Crystal; Symmetry; System; Method; Remark; Result; expt.
Ag2 Cu2 Ni8 Sb1 Sn3; I4/mmm; -; LDA; -; "density of states within about 0.4 eV of the Fermi level 0.536 states/eV per atom; energy of mixing from Ni4AgCuSn2 and Ni4AgCuSb2 in the P4/mmm structure -8.437 meV/atom"; -
Hg3B4O8; P-1; -; r2SCAN+rVV10; -; calculated band gap 2.5 eV; -
N1 Na1 Se1 Zr1; Pmmn; -; r²SCAN; -; volume 19 Å³ per atom; -
F3 Li1 Pd1; R3c; transition: Néel; r2SCAN fit to orders, mean field; -; mean-field Néel temperature by the fit to orders 308 K; -
Mg2 Sb1; Fm-3m; -; r²SCAN; -; lowest optical phonon at the zone centre (negative if imaginary) 167.7 cm⁻¹; -
antifluorite Li2S; -; +2.4% biaxial strain in the (111) plane, other dimensions held; GGA-PBEsol; -; "hole mass (harmonic mean over directions) 0.727 m_e; energy relative to the unstrained cell 5.475 meV/atom; mean in-plane stress, positive in tension 2.293 GPa"; -
B10 H1 Os6 Ru2; P-3m1; -; r²SCAN; -; formation energy -0.2 eV per atom; -
cubic MgSiO3 perovskite; -; -; r²SCAN; -; formation energy -2.6 eV per atom; MgSiO3 (enstatite, Pbca): formation enthalpy = -1550 kJ/mol (298 K)
Al1 Li1 Te2; Pna21; -; at 0 K, r2SCAN; -; "largest clamped Pockels coefficient r 1.93 pm/V; clamped n³r in the best direction 25.7 pm/V; largest clamped n³r over the permittivity along the field 3.28 pm/V"; -
fluorite-type AuIn2; -; -; WC; -; "density of states within about 0.2 eV of the Fermi level 0.344 states/eV per atom; mean Fermi velocity 11.70 10⁵ m/s"; -
B-Ta2O5; C2/c; -; r2SCAN+rVV10; -; net magnetic moment 0.0 μB per atom; -
Cs3 O8 Ta1; I-42m; -; r2SCAN+rVV10; -; net magnetic moment 0.0 μB per atom; -
Al1 Ni1; -; (110)-oriented film, about 14 Å thick, with Fe for the outermost Al; vdW-DF-C09; -; "density of states within about 0.2 eV of the Fermi level 0.646 states/eV per atom; spin polarisation near the Fermi level -36.27 %; largest spin moment on one atom 2.955 μB"; -
Ti; Fm-3m; -; r²SCAN; -; "density of states within about 0.2 eV of the Fermi level 1.559 states/eV per atom; mean Fermi velocity 3.497 10⁵ m/s; Drude plasma energy (mean over directions) 5.645 eV; resistivity times mean free path, ρλ (mean over directions) 5.937 10⁻¹⁶ Ω m²"; Ti (P63/mmc): plasma energy = 2.52 eV (Drude fit by eye to infrared optical constants)
Al1 O6 Sb1 Sr2; I4/mmm; -; r²SCAN; -; calculated least direct gap 3.01 eV; -
K2 Na2 P2 Zn1; R-3m; -; r2SCAN+rVV10; -; "density 2.04 g/cm³; energy above competing phases 34 meV/atom; cohesive energy 2.32 eV/atom"; -
hcp La; -; -; MACE-MPA-0 (machine-learned potential); -; volume 37 Å³ per atom; La (Fm-3m): volume = 37.13 Å³/atom (diffraction)
MnAlSb2O6; P1; -; HSE; -; calculated band gap 2.5 eV; -
L12 Ag3In; -; at 5 GPa; PET-OMAD-S (machine-learned potential); without LO-TO splitting; highest zone-center phonon frequency 178 cm⁻¹; -
Be1 F2 O2 V2; I41md; -; r2SCAN+U; -; net magnetic moment 0.0 μB per atom; -
ordered W0.5Mo0.5F3; Fm-3m; -; r²SCAN; -; net magnetic moment 0.0 μB per atom; -
La1 Si2 Y2; I4/mmm; -; r²SCAN; -; "density 4.51 g/cm³; states at Fermi level 0.83 per eV per atom"; -
CaC2; I4/mmm; +1.6% biaxial strain in the (100) plane; r²SCAN; -; lowest optical phonon at the zone centre (negative if imaginary) 230.9 cm⁻¹; -
Sr2SnSeS3; Ama2; -; r²SCAN; -; electronic permittivity by r2SCAN 4.95; -
BaPb2TeO6; R-3; -; r²SCAN; -; electronic permittivity by r2SCAN 4.48; -
Li1 P1 Zn1; F-43m; -; PET-OMAD-S (machine-learned potential); -; "shear modulus (Hill average) 54.07 GPa; Young's modulus (Hill average) 128.3 GPa; elastic constant C11 130.5 GPa; elastic constant C12 36.93 GPa; elastic constant C44 59.55 GPa; Poisson's ratio (Hill average) 0.186"; -
In; I4/mmm; +1.2% uniaxial strain along [100]; GGA-PBEsol; doubtful: the k-mesh, or the interpolation on it, may be too coarse; "energy relative to the unstrained cell -0.355 meV/atom; uniaxial stress, positive in tension -0.001 GPa"; -
Ce1 Rh1 Si1; P213; -; r²SCAN; -; "density 7.12 g/cm³; energy above competing phases 16 meV/atom; cohesive energy 5.69 eV/atom; states at Fermi level 0.47 per eV per atom"; -
Re1 Tc3; P-6m2; -; PBEsol with the coupling to phonons; -; Sommerfeld coefficient γ 11.61 mJ/(mol K²); -
C1 In2 La6; Fm-3m; -; r²SCAN; -; "density 6.45 g/cm³; energy above competing phases 4 meV/atom; states at Fermi level 0.58 per eV per atom"; -
VO2F; Pna21; -; derived from perturbation theory for the dielectric response (r2SCAN); -; "largest principal refractive index 2.53; largest principal Born charge of V 7.81 e"; -
Bi2S3; R-3m; temperature: 300, bands: hse06, doping: 19; Boltzmann transport at a constant relaxation time (r2SCAN's bands fitted to HSE06's, with spin-orbit coupling); -; "Seebeck coefficient with 10¹⁹ holes per cm³ at 300 K from the bands alone 284 μV/K; conductivity mass with 10¹⁹ holes per cm³ at 300 K 0.88 mₑ; complexity factor with 10¹⁹ holes per cm³ at 300 K 1.0; peak power factor with holes at 300 K for 10 fs 11.4 μW/(cm K²); peak power factor with holes at 300 K for 10 fs along the best axis 16.0 μW/(cm K²); ratio of the best axis's peak power factor with holes at 300 K to the worst axis's at that doping 5.0"; -